Benchmark for spinel CdCr2Se4 (Fd-3m)

Lattice thermal conductivity at 300 K: calculated: r²SCAN 8.3 W/(m K) | experiment: 3 W/(m K) (thermal conductivity, spinel, polycrystal, 298 K, hot-pressed, over 90% dense, comparison method)
Density: calculated: GGA-PBEsol 5.8 g/cm³; r2SCAN+U 5.56 g/cm³; GGA-PBE 5.511 g/cm³; r2SCAN+rVV10 5.68 g/cm³; r²SCAN 5.6 g/cm³ | experiment: 5.68 g/cm³ (spinel)
Volume: calculated: rev-vdW-DF2 22.42 Å³/atom; BLYP 24.23 Å³/atom; PBE0 22.53 Å³/atom; HSE 22.56 Å³/atom; GGA-PBE 22.89 Å³/atom; vdW-DF-cx 22.06 Å³/atom; GGA-PBEsol 21.77 Å³/atom; SevenNet-l3i5 (machine-learned potential) 23.02 Å³/atom; r²SCAN 22.56 Å³/atom; DFT-LDA 20.99 Å³/atom; MS2 22.29 Å³/atom; BEEF-vdW 23.5 Å³/atom; optB88-vdW 22.8 Å³/atom; optB86b-vdW 22.37 Å³/atom | experiment: 22.07 Å³/atom (diffraction); 22.12 Å³/atom (diffraction)
Highest zone-center phonon (calculated without LO-TO splitting): calculated: r²SCAN 289 cm⁻¹ | experiment: 288 cm⁻¹ (infrared spectroscopy)
Band gap: calculated: PBE0 1.93 eV; PBEsol with ACBN0's U's, on the r2SCAN structure 0.39 eV; PBEsol+DMFT at 600 K, paramagnetic, on the r2SCAN structure 1.10 eV; TASK, on the r2SCAN structure 0.61 eV; CAM-B3LYP, on the r2SCAN structure 3.81 eV; GGA-PBEsol 0.16 eV; r2SCAN+rVV10 0.90 eV; GGA-PBE 0.38 eV; HSE 1.26 eV; PBEsol with its own U and V, on the r2SCAN structure 0.12 eV; r²SCAN 0.88 eV; r2SCAN+DMFT at 600 K, paramagnetic, on the r2SCAN structure 1.40 eV; DFT-LDA 0.00 eV; optB86b-vdW 0.31 eV | experiment: 1.35 eV (optical gap, spinel, 190 K, optical absorption edge); 1.3 eV (300 K); 1.16 eV (20 K)
Static dielectric constant: calculated: r2SCAN, with HSE06's ε∞ 11.3; r2SCAN+D4, with HSE06's ε∞ 11.2; revPBE 15.2; HSEsol 11.1; r2SCAN+rVV10, with HSE06's ε∞ 11.2; PBE+U 14.2; RPBE 15.2; PBE0 11; r2SCAN and HSE06 11.3; HSE 11.2; BLYP 15.9; GGA-PBE 15.3; B3LYP 11.9 | experiment: 10.27 (spinel, 79 K); 14.9 (spinel, 80 K); 14.2 (spinel, 295 K); 10.28 (spinel, 300 K)
Net moment: calculated: PBEsol+U 0.857 μB/atom; BEEF-vdW 0.857 μB/atom; GGA-PBE 0.857 μB/atom; rev-vdW-DF2 0.857 μB/atom; optB86b-vdW 0.857 μB/atom; revPBE 0.857 μB/atom; PBE0 0.857 μB/atom; RPBE 0.857 μB/atom; HSEsol 0.857 μB/atom; r2SCAN+U 0.857 μB/atom; mBJ 0.857 μB/atom; BLYP 0.857 μB/atom; HSE 0.857 μB/atom; DFT-LDA 0.857 μB/atom | experiment: 0.8543 μB (saturation moment per atom, magnetometry)
Spin-wave stiffness: calculated: r2SCAN+rVV10 fit to orders 70 meV Å²; r²SCAN 77 meV Å² | experiment: 33.5 meV Å² (spin stiffness, from 0.35 to 5 K, from the magnons' heat capacity, on a polycrystal)